DFT results

GaAs/In0.5Ga0.5As0.0625P0.9375 on GaAs(001) was studied in HSE06+SOC, where its ΔE_c (In0.5Ga0.5As0.0625P0.9375 relative to GaAs) equals 0.140 eV, its ΔE_v (GaAs relative to In0.5Ga0.5As0.0625P0.9375) equals 0.412 eV, its computed energy gap of GaAs equals 1.30 eV and its computed energy gap of In0.5Ga0.5As0.0625P0.9375 equals 1.86 eV.
Within r2SCAN, Ag3 Cu1 Ni1 in No. 147 is found to have an enthalpy of formation of 0.02 eV/atom.
Electrons in Mo3 S2 Se4 in No. 156 was studied in r2SCAN+SOC (remark: The undoped crystal's own electrons and holes change the coefficient by 10 μV/K or more up to 10¹⁸ per cm³ at 600 K and up to 10¹⁹ at 900 K, and the second set's often at heavier doping and lower temperature too. Those values hang on the gap, and on giving electrons and holes the same relaxation time. r2SCAN usually makes a gap too narrow. HSE06 gives these bands a gap of 0.83 eV), where its maximum PF/τ at 300 K equals 5.6 ×10¹⁰ W/(m K² s), its maximum PF/τ at 600 K equals 10 ×10¹⁰ W/(m K² s) and its maximum PF/τ at 900 K equals 14 ×10¹⁰ W/(m K² s).
Within r2SCAN, MgWRu2 in P4/mmm is found to have an average volume per atom of 14.9 Å³ per atom.
NbIr5Al4 in P4/mmm was studied in r2SCAN, where its ε_2^inter(0.5 eV) equals 33, its ε_2^inter(0.75 eV) equals 16, its ε_2^inter(1 eV) equals 10, its ε_2^inter(1.25 eV) equals 13, its ε_2^inter(1.5 eV) equals 17 and its ε_2^inter(2 eV) equals 19.
Within r2SCAN, Al8 Er1 Fe4 in No. 139 is found to have a shear modulus of 90.2 GPa, an elastic modulus of 217 GPa, a lateral contraction ratio ν of 0.20, a crystal density of 5.35 g/cm3, a hydrostatic bulk modulus of 121 GPa and a universal anisotropy index A^U of 0.28.
C4 Ge1 Si4 Sn1 in No. 82 (under uniaxial strain of -0.75% in the [001] direction) was studied in PBEsol (remark: without LO-TO splitting), where its highest Γ-point phonon frequency equals 762 cm-1.
Within r2SCAN, F6 Rb1 Tl1 Zn1 in No. 149 is found to have an enthalpy of formation of -2.44 eV/atom.
S on O's site in C6H5K2NaO7 in P-1 (site 2i at 0.41 0.09 0.2, in equilibrium with the phases into which the crystal would decompose) was studied in r2SCAN+rVV10 with HSE06 band edges (remark: further charges may be stable), where its defect formation enthalpy with the Fermi energy at midgap equals 1.08 eV.
Within r2SCAN, Cu2 O5 Sr3(112) in No. 71 (Cu termination above O, from the bulk band edges) is found to have a surface electron affinity χ of 3.83 eV.
Cs1 O8 S2 V1 in No. 147 was studied in r2SCAN+U and HSE06, where its ε_∞ equals 2.63, its ionic permittivity equals 3.78, its optical refractive index equals 1.62, its refractive index anisotropy (Δn) equals 0.041, its R (below E_g) equals 0.056 and its electronic contribution to the polarizability equals 15.4 Å³ per formula unit.
Li1 Na3 O5 Te1 in No. 2 was studied in r2SCAN, where its computed minimum vertical gap between the valence and conduction bands equals 3.28 eV and its computed E_gap with SO coupling equals 3.18 eV.
Within HSE06, Er1 Pd1 Sn1 in No. 189 is found to have an average DOS within approximately ±0.2 eV of the Fermi level of 0.290 states/eV per atom, a spin polarisation in the vicinity of the Fermi level of -5.15 % and a maximum site-projected spin moment of 3.035 μ_B. As measured, Er1 Pd1 Sn1 (Pnma) has an ordered moment of 9 μB (for Er, at 1.5 K).
NbWV2Si4 in Pmm2 (on the lattice of NbWTi2Si4) was studied in PBEsol, where its average DOS within approximately ±0.2 eV of the Fermi level equals 0.725 states/eV per atom.
Within HSE06, PbSiC in P-3m1 is found to have an average DOS within approximately ±0.2 eV of the Fermi level of 0.368 states/eV per atom.
CaNiO3 in P63/mmc was studied in r2SCAN+U, where its average Bader volume per Ca atom equals 12.2 Å3, its average Bader volume per Ni atom equals 6.4 Å3 and its average Bader volume per O atom equals 12.0 Å3.